{"compound": "Al5Au2Y", "space_group": "Immm", "method": "DFT-r2SCAN", "nearest-neighbour Au–Al distance [Å]": 2.53, "nearest-neighbour Y–Au distance [Å]": 3.08}
{"compound": "hexagonal delafossite CuO2Sc", "system": "ε_[0001] = -0.75%, uniaxial", "method": "DFT-HSE06", "volume per atom [Å^3/atom]": 12.8, "measured": "unstrained CuO2Sc (P63/mmc): volume = 12.74 Å³/atom (290 K, diffraction)"}
{"compound": "GaLa2Ni", "space_group": "P21/m", "method": "DFT-r2SCAN", "optical absorption per unit volume of a small spherical particle in water between 400 and 700 nm [μm²/μm³]": 18, "optical absorption per unit volume of a small spherical particle in water between 700 and 1350 nm [μm²/μm³]": 5.0}
{"compound": "Li2Mg3Si2", "space_group": "R3m", "method": "DFT-r2SCAN", "calculated electronic band gap [eV]": 0.23}
{"compound": "Ca2Ga8Y", "space_group": "Immm", "method": "DFT-r2SCAN", "plasma frequency [eV]": 4.30, "√⟨v_F²⟩ [×10⁵ m/s]": 7.33, "product of electrical resistivity ρ and carrier mean free path λ [×10⁻¹⁶ Ω m²]": 21.0, "minimum unscreened plasma frequency [eV]": 1.97, "highest plasma frequency ω_p in any direction [eV]": 5.12, "electrical resistivity times electron mean free path (ρ·λ) for transport along the best axis [×10⁻¹⁶ Ω m²]": 14.6}
{"compound": "KRhSnO4", "space_group": "Imma", "method": "DFT-r2SCAN", "hole effective mass along [100] [m₀]": 3.1, "effective hole mass parallel to b [m₀]": 12, "m_h* (∥ c) [m₀]": 14}
{"compound": "In2Pt5S6", "space_group": "P21/c", "method": "DFT-HSE06", "calculated min. direct gap [eV]": 0.77, "bandgap calculated with spin–orbit coupling (SOC) [eV]": 0.54, "calculated lowest direct bandgap including spin-orbit interaction [eV]": 0.74}
{"compound": "KGaF4 (potassium tetrafluorogallate)", "space_group": "Pnma", "method": "r2SCAN shifted to the HSE06 gap", "direct optical absorption onset E_onset at 1 μm⁻¹ [eV]": 8.34, "calculated E_onset − E_g [eV]": 0.33, "direct optical absorption onset E_onset at 10 μm⁻¹ [eV]": 8.95, "direct absorption coefficient at 589 nm [per μm]": 0.00, "ideal PCE at 0.5 μm absorber thickness (direct transitions only) [%]": 0.0}
{"compound": "AsCoV", "space_group": "Pnma", "method": "r2SCAN, quasi-harmonic to first order", "mean linear thermal expansion coefficient at 300 K from r2SCAN [×10⁻⁶ K⁻¹]": 9.83, "mean linear CTE (300–1000 K, r2SCAN) [×10⁻⁶ K⁻¹]": 10.6, "mode-averaged Grüneisen parameter at 300 K calculated with the r²SCAN functional": 1.67, "isochoric temperature derivative of pressure at 300 K from r2SCAN [MPa/K]": 4.88}
{"compound": "Li4Au2PbSn", "space_group": "P-4m2", "method": "DFT-HSE06", "calculated electronic band gap [eV]": 0.00}
{"compound": "GaSbS3", "space_group": "Pnma", "method": "r2SCAN+rVV10", "per-atom electron population of the occupied S(3p) states": 4.6, "DOS-weighted average of E − E_VBM over occupied S 3p states [eV]": -2.54}
{"compound": "Co3NbO16P4", "space_group": "Pm", "method": "r2SCAN+U", "modulus of rigidity [GPa]": 41.9, "modulus of elasticity [GPa]": 99.2, "negative ratio of transverse to axial strain": 0.18, "calculated density [g/cc]": 3.78, "inverse volume compressibility [GPa]": 51.9, "universal elastic anisotropy index": 0.54}
{"compound": "F3NSr3 (2 1 0)", "space_group": "Pm-3m", "system": "outermost layer SrN (out of Sr2NF), subsurface SrF (out of SrF2) and Sr2NF, from the bulk band edges", "method": "DFT-HSE06", "surface ionization potential (IP) [eV]": 2.50}
{"compound": "AgCl6Re", "space_group": "C2/m", "method": "r2SCAN+rVV10", "enthalpy of formation [eV per atom]": -0.79}
{"compound": "AuCsK2O2", "space_group": "Pnma", "system": "temperature: 300 K", "method": "DFT-r2SCAN", "frequency ω at which the normalized cumulative κ_L of 100 nm grains reaches 50% [cm⁻¹]": 32, "frequency ω at which the normalized cumulative κ_L of 100 nm grains reaches 90% [cm⁻¹]": 139}
{"compound": "Fe4MnTa5", "space_group": "P4/mmm", "method": "DFT-r2SCAN", "volume per atom [Å^3/atom]": 14.3}
{"compound": "Cu3FeS4", "space_group": "I-42m", "system": "Sb on the Fe site (SbFe), 1 out of 4", "method": "PBEsol+DMFT", "max. long-lived d moment (PM state) [μ_B]": 2.161, "largest instantaneous d-shell moment m_inst [μ_B]": 2.633}
{"compound": "DyV6Sn6", "space_group": "P6/mmm", "system": "119Sn Mössbauer spectrum", "method": "DFT-r2SCAN", "mean isomer shift δ with respect to CaSnO3 or SnO2 [mm/s]": 1.79}
{"compound": "Be3Nb", "space_group": "R-3m", "system": "W on the Nb site (WNb) (16-fold site), 1 out of 12", "method": "DFT-PBEsol", "substitution energy [eV]": -0.22}
{"compound": "SrMn2Bi2", "space_group": "P-3m1", "system": "on the lattice of CaMn2Bi2", "method": "HISS", "remark": "without LO-TO splitting", "highest-frequency Γ mode without LO–TO splitting [cm⁻¹]": 178}
{"compound": "GeNi7Si2", "space_group": "I4/mmm", "method": "DFT-r2SCAN", "real part of the relative permittivity at 633 nm": -9.2, "imaginary part of the dielectric function at 633 nm": 18}
{"compound": "AsPdSr", "space_group": "I41md", "method": "DFT-r2SCAN", "bulk modulus B_0 [GPa]": 74}
{"compound": "C16H14Br2CuN2O4", "space_group": "C2/c", "method": "r2SCAN+rVV10", "per-atom electron population of the occupied C(2p) states": 2.7, "DOS-weighted average of E − E_VBM over occupied C 2p states [eV]": -5.88, "per-atom electron population of the occupied O(2p) states": 4.4, "DOS-weighted average of E − E_VBM over occupied O 2p states [eV]": -4.59, "per-atom electron population of the occupied Br(4p) states": 5.0, "DOS-weighted average of E − E_VBM over occupied Br 4p states [eV]": -3.34}
{"compound": "HfRhGe", "space_group": "P-62m", "method": "DFT-r2SCAN", "density of states at the Fermi level [per eV per atom]": 0.56}
{"compound": "CrMn3Ge", "space_group": "Cm", "method": "DFT-r2SCAN", "volume per atom [Å^3/atom]": 14.3}
{"compound": "Cu2Se2SiTe2Zn", "space_group": "C2", "method": "DFT-r2SCAN", "calculated density [g/cc]": 5.54, "E_hull (compound itself excluded from the hull) [meV atom⁻¹]": 37, "crystal binding energy relative to isolated atoms [eV per atom]": 3.28}
{"compound": "N4Sc2W", "space_group": "Fddd", "method": "PET-MAD-S 1.6+D3(BJ) (machine-learned potential)", "lowest ω_opt(Γ) (< 0 if imaginary) [cm⁻¹]": 95.18}
{"compound": "Cu4In3AlSe8", "space_group": "P1", "method": "DFT-r2SCAN", "C11 [GPa]": 83.7, "C12 [GPa]": 53.6, "C13 [GPa]": 53.4, "C22 [GPa]": 97.1, "C23 [GPa]": 41.0, "C33 [GPa]": 96.5}
{"compound": "InSeBr (indium selenobromide)", "space_group": "P21/c", "method": "r2SCAN+rVV10", "bromine electric field gradient (V_zz) [×10²¹ V/m²]": -9.53, "η of the EFG at Br": 0.63, "unsigned quadrupole coupling constant (QCC) of Br [MHz]": 71.1, "Br NQR frequency ν_NQR (highest line) [MHz]": 37.8}
{"compound": "CaCrLaMoO6", "space_group": "Pc", "method": "r2SCAN+U and HSE06", "max. polar LO freq. [cm⁻¹]": 758}
{"compound": "Ag2AuSn4", "space_group": "C2/m", "system": "119Sn Mössbauer spectrum", "method": "DFT-r2SCAN", "mean isomer shift δ with respect to CaSnO3 or SnO2 [mm/s]": 2.51}
{"compound": "Gd4O12Zr3", "space_group": "P1", "method": "DFT-HSE06", "calculated min. direct gap [eV]": 5.87}